DFT results

- CrWB2 [I41md]: PBEsol density of states within about 0.4 eV of the Fermi level 0.538 states/eV per atom, energy of mixing from CrB and WB in the I41/amd structure 12.14 meV/atom
- orthorhombic ordered Zr0.5Ti1.5WSi2 [Amm2, #38]: r2SCAN+rVV10 density of states within about 0.4 eV of the Fermi level 0.412 states/eV per atom
- tetragonal ScLaGe [P4/nmm, #129]: r2SCAN bulk modulus 63 GPa
- orthorhombic HgGe2SnS4 [Cmmm, #65]: rMS-RPBEl density of states within about 0.2 eV of the Fermi level 0.154 states/eV per atom
- KCo3Fe(PO4)3 [Pnnm]: HSE06 calculated band gap 3.2 eV
- rhombohedral AuLaTeS [R-3m, #166]: r2SCAN+rVV10 exfoliation energy 20.5 meV/Å², exfoliation energy 48 meV/atom, exfoliation energy from a better stacking 26.1 meV/Å², layer work function 4.98 eV, layer thickness between outermost nuclei 8.70 Å
- TcO2F [Imma]: r2SCAN formation energy -1.8 eV per atom
- triclinic C3H7NO2 [P-1, #2]: vdW-DF2 (remark: doubtful: it includes the strain energy of another functional's geometry) formation energy -0.5 eV per atom; vs experimental value: formation enthalpy = -517.1 kJ/mol, or -0.4123 eV/atom
- tetragonal CrCaSb [P4/nmm, #129]: r2SCANh formation energy -0.8 eV per atom
- Ca4Bi6O13 [Amm2]: r2SCAN electron effective mass 0.39 electron masses
- hexagonal Au6Ca2Ge3 [P-62m, #189]: r2SCAN states at Fermi level with spin-orbit coupling 0.40 per eV per atom
- Ta3Sn–BeTe(001) interface: r2SCAN with HSE06 band edges (remark: this method failed its lab check) electron barrier 1.88 eV, hole barrier 0.53 eV
- Ca3OsN3 [P63/m]: r2SCAN states at Fermi level with spin-orbit coupling 0.34 per eV per atom, cohesive energy with spin-orbit coupling 4.87 eV/atom
- monoclinic C16H16CuN2S4 [P21/c, #14]: r2SCAN+rVV10 field gradient Vzz (N) -7.74 ×10²¹ V/m², field gradient's asymmetry (N) 0.05, quadrupole coupling size (N) 3.83 MHz, highest NQR line (N) 2.91 MHz, field gradient Vzz (Cu) 1.61 ×10²¹ V/m², field gradient's asymmetry (Cu) 0.09
- orthorhombic PtCaSi [Pnma, #62]: r2SCAN mean Bader charge (Ca) 1.38 e, mean Bader charge (Pt) -1.63 e, mean Bader charge (Si) 0.25 e
- hexagonal Ir3Ca5O12 [P-62m, #189], substitutional cobalt on the iridium site, substituted fraction x = 1/6: HSE06 (remark: doubtful: the cells may be in different spin or electronic states, so their differences needn't come from the stated change) substitution energy -3.6 eV
- CaZrBi2 [P-3m1]: r2SCAN+rVV10 density 7.57 g/cm³, energy above competing phases 21 meV/atom, cohesive energy 4.04 eV/atom, states at Fermi level 0.37 per eV per atom
- cubic AuPt4Se8 [F-43m, #216]: r2SCAN field gradient Vzz (Au) 0.00 ×10²¹ V/m²
- orthorhombic ordered Ga0.2Al0.8Sb [Imm2, #44], gallium antisite on the aluminum site, 4d (0, 0.4, 0.0), growth limit minimizing the defect's ΔHf: r2SCAN+rVV10 with HSE06 band edges formation energy with Fermi level at valence band top (charge 0) 0.00 eV
- triclinic V3FeZn2O11 [P-1, #2]: r2SCAN+U elastic constant (C45) -4.3 GPa, elastic constant (C46) -0.3 GPa, elastic constant (C56) -2.2 GPa
- orthorhombic In9Cu2Y3 [Immm, #71]: r2SCAN shear modulus 31.8 GPa, Young's modulus 82.4 GPa, Poisson ratio 0.29, density 7.33 g/cm³, hydrostatic bulk modulus 66.4 GPa, universal anisotropy index 0.30
- cubic GaSr2PO6 [Fm-3m, #225]: PBEsol (remark: doubtful) static dielectric constant 22
- tetragonal ordered AgIn0.5Ga0.5S2 [I-4, #82]: r2SCAN hole mass (in the ab plane) 1.3 m_e, hole mass (along c) 0.74 m_e
- monoclinic MoZrCa2O6 [P21/c, #14]: r2SCAN+U and HSE06 strongest infrared line 508 cm-1, strongest infrared line's intensity 1469 km/mol, total infrared intensity 13039 km/mol, highest polar longitudinal frequency 746 cm-1
- monoclinic AsTe2 [P21/c, #14]: r2SCAN+rVV10 density 5.85 g/cm³, energy above competing phases 28 meV/atom, cohesive energy 2.67 eV/atom
- Fe6Pd [I4/mmm]: r2SCAN largest atomic moment 3.14 μB, magnetisation 2.30 T, size of the spin polarisation at Fermi level 54 %, lead of parallel spins over the best other order 5 meV per magnetic atom
- orthorhombic VZnTlF6 [Imma, #74]: r2SCAN+U electrons per atom (filled shells, Tl 6s) 1.9, band centre from the valence band top (filled shells, Tl 6s) -4.28 eV, electrons per atom (filled shells, Tl 6p) 0.3, band centre from the valence band top (filled shells, Tl 6p) -4.85 eV, electrons per atom (filled shells, Zn 3d) 10, band centre from the valence band top (filled shells, Zn 3d) -4.80 eV
- monoclinic calcium pyroborate [P21/c, #14]: r2SCAN lattice thermal conductivity along a at 300 K by the Boltzmann equation in r2SCAN 4.52 W/(m K), lattice thermal conductivity along b at 300 K by the Boltzmann equation in r2SCAN 3.21 W/(m K), lattice thermal conductivity along c at 300 K by the Boltzmann equation in r2SCAN 3.49 W/(m K), free path beyond which half of the heat is carried at 300 K by the Boltzmann equation in r2SCAN 19.3 nm, mean lattice thermal conductivity with one isotope of each element at 300 K by the Boltzmann equation in r2SCAN 3.80 W/(m K), share of the heat-carrying phonons' scattering that is by four-phonon collisions at 300 K by the Boltzmann equation in r2SCAN 15.3 %
- tetragonal plutonium disulfide [P4/nmm, #129]: r2SCAN colour CIELAB (L*) 68, colour CIELAB (a*) 3, colour CIELAB (b*) 16, colour CIELAB (C*) 16
- monoclinic PaCrMgO6 [C2, #5]: r2SCAN shifted to the HSE06 gap refractive index at long wavelengths 2.36, electronic permittivity 5.55, refractive index at 589 nm 2.61, birefringence at long wavelengths 0.412, birefringence at 589 nm 0.600, onset of direct absorption at 1 per μm 2.30 eV
- rhombohedral ordered Ga0.5Al0.5P [R3m, #160], substitutional holmium on the gallium site, in the growth regime where the defect forms most readily: r2SCAN with HSE06 band edges formation energy with Fermi level in mid gap 2.39 eV
- Ba6AsS4 [Cmcm]: r2SCAN+rVV10 electrons outside the atoms per formula unit 0.13